| crystal | symmetry | case | functional | remark | result | experiment |
|---|---|---|---|---|---|---|
| RePt2 | No. 194 | - | r²SCAN | - | bulk elastic modulus 301 GPa | - |
| V6GeAs | No. 200 | - | r2SCAN+rVV10 | - | density ρ 7.21 g/cm³; decomposition energy (negative if stable) -5 meV per atom; cohesive energy 5.06 eV per atom; N(E_F) 0.97 per eV per atom | - |
| TlInTiF6 | No. 8 | - | r2SCAN+U | - | convex hull distance ΔE_hull 18 meV per atom; density ρ 5.41 g/cm³; formation energy with SOC -2.895 eV per atom | - |
| Al(111)/MoC(10−11) (tungsten carbide structure) interface | - | - | r2SCAN+rVV10 | - | interfacial spacing d 1.97 Å | - |
| alpha-GeS | - | Cl_S, at the defect's most favorable μ limit | r2SCAN+rVV10 with HSE06 band edges | - | E_form at the VBM (q = +1) 0.07 eV; E_form at the VBM (q = -1) 2.77 eV | - |
| Ta2Nb2Ru(110) surface | No. 139 | t_film = 6.8 Å | HSE06 | - | workfunction 4.54 eV | - |
| CuIn | No. 194 | under uniaxial strain of -3% in the [1-100] direction | r²SCAN | - | D(E) averaged from about 0.2 eV below to about 0.2 eV above E_F 0.412 states/eV per atom; Fermi velocity averaged over the Fermi surface 10.60 10⁵ m/s; energy relative to the unstrained structure 2.074 meV per atom; uniaxial stress (+ tensile, − compressive) -1.075 GPa | - |
| BaV2O6 | No. 21 | electrons as charge carriers | r2SCAN+SOC | - | maximum power factor per unit relaxation time (PF/τ) at room temperature 9.6 ×10¹⁰ W/(m K² s); maximum power factor per unit relaxation time (PF/τ) at 600 K 15 ×10¹⁰ W/(m K² s); maximum power factor per unit relaxation time (PF/τ) at 900 K 15 ×10¹⁰ W/(m K² s) | - |
| BiAsTe3 | R-3m | random alloy | HSE06 | - | E_g to the CB edge at the BZ-boundary k-point (0.5, 0, 0.5) 1.06 eV; energy of the lowest conduction band near the k-point (0.13, 0.13, 0) above the valence-band top 1.15 eV | - |
| Hf2Ge | No. 140 | biaxially strained by -1% in the (001) plane | LDA | - | D(E) averaged from about 0.2 eV below to about 0.2 eV above E_F 0.427 states/eV per atom | - |
| TiV3Fe4 | No. 123 | - | r²SCAN | - | λ at the reflectance dip 550 nm; reflectance at the dip minimum 46 % | - |
| Na4TiO4 | P-1 | - | r²SCAN | - | conduction-band Fröhlich electron–phonon coupling constant 2.69; electron polaron binding energy 158 meV; electron polaron effective mass 1.1 m_0; mean energy of the longitudinal polar phonons 56 meV | - |
| Ni3(BO3)2 | Pnnm | - | RPBE | - | unit cell dimension a 4.517 Å; b 5.554 Å; lattice constant c 8.459 Å | a = 4.459, b = 5.396, c = 8.297 Å (diffraction, on the paper's own axes) |
| Hf3TiC4 | No. 221 | - | r²SCAN | - | σ_abs/V for a small spherical nanoparticle in water at λ = 400–700 nm 15 μm²/μm³; σ_abs/V for a small spherical nanoparticle in water at λ = 700–1350 nm 6.5 μm²/μm³ | - |
| Ni7Ag2 | No. 189 | - | EAM (force field) | - | elastic stiffness c44 3.58 GPa; VRH Poisson's ratio 0.446 | - |
| BiSnF5 | No. 15 | - | r2SCAN shifted to the HSE06 gap+SOC | - | photon energy hν at the 1 per micron onset of direct absorption 3.34 eV; theoretical absorption threshold measured from the band-gap energy 0.01 eV; photon energy hν at the 10 per micron onset of direct absorption 3.81 eV; absorption coefficient at 589 nm from direct transitions 0.00 per μm; ideal PCE at 0.5 μm absorber thickness (direct transitions only) 2.0 % | - |
| La2Ni2Ga3 | No. 12 | - | r²SCAN | - | L* 79; color coordinate a* -1; b* value 5; C*_ab 5 | - |
| La3EuHf4O14 | No. 166 | - | r²SCAN | - | in-plane (ab) electron effective mass 11 m_0 | - |
| CsMn2P6O18 | No. 2 | - | HSE06 | - | theoretical direct band gap 1.73 eV | - |
| Sr3CaFe4O12 | No. 38 | - | r2SCAN+U | - | theoretical band gap in the semiconducting spin channel 1.17 eV | - |
| rock-salt SrTe | No. 225 | - | r2SCAN+rVV10 | - | unit cell dimension a 6.666 Å | a = 6.66 Å (cF8) |
| HfMoNb | No. 107 | - | PET-OMAD-S (machine-learned potential) | - | lowest optical-branch frequency at the BZ center (negative for an imaginary mode) 125.5 cm^-1 | - |
| clinopyroxene ZnSiO3 | C2/c | Si on Zn's site, site 4e at 0 0.77 0.25 | r2SCAN with HSE06 band edges | further charges may be stable | zero-phonon energy for hole capture at a centre of charge +1 4.69 eV; Franck-Condon shift d_FC for capture of a hole by a center of charge +1 2.54 eV; avg. phonon energy (h⁺ capture at q = +1) 60 meV; Huang–Rhys factor S (lower bound, hole capture, q = +1) 42.1; classical barrier ΔE_b for non-radiative hole capture in the +1 charge state 0.45 eV; peak photon energy emitted if hole capture by the +1 charge state is radiative 2.15 eV | - |
| CaEu3Sn8 | P-3m1 | - | r²SCAN | - | atomic volume 31.2 A^3/atom | - |
| Ti3Fe4Ga | No. 123 | - | r²SCAN | - | site-projected magnetic moment of Ga -0.09 μ_B | - |
| KLi2PSe4 | No. 121 | - | r2SCAN+rVV10 | - | per-atom electron population of the occupied K(3p) states 6.0; occupied K 3p band center relative to the valence band maximum -12.90 eV; per-atom electron population of the occupied P(3p) states 2.9; per-atom electron population of the occupied Se(4p) states 4.8; occupied Se 4p band center relative to the valence band maximum -1.89 eV | - |
| Rb2Pb2Te3 | C2/c | - | r2SCAN+rVV10 | - | atomic volume 40.4 A^3/atom | - |
| C11H15BF2 | No. 2 | - | r2SCAN+rVV10 | - | conduction-band effective mass at 11° from [11−1] 1.9 m_0; conduction-band effective mass at 32° from [1−10] 5.0 m_0; conduction-band effective mass at 4° from [111] 11 m_0 | - |
| Be2AlSbTe2 | Pmmm | - | HSE06 | - | theoretical electronic band gap 0.78 eV | - |
| AgVS2 | P63/mmc | - | r²SCAN | - | heat of formation -0.81 eV per atom | - |
| Ni2(SeO3)F2 | Pnma | - | r2SCAN+U shifted to the HSE06 gap | - | refractive index along the a axis at 589 nm 1.87; refractive index along the b axis at 589 nm 1.91; n_c(589 nm) 1.79 | - |
| Li2VOF4 | No. 9 | - | r2SCAN+U | - | electric field gradient V_zz at V 3.35 ×10²¹ V/m²; η_Q(V) 0.39; magnitude of e²qQ/h at the V site 4.21 MHz; position of the highest-frequency peak in the vanadium NQR spectrum 0.889 MHz; electric field gradient V_zz at O -1.32 ×10²¹ V/m²; η_Q(O) 0.98 | - |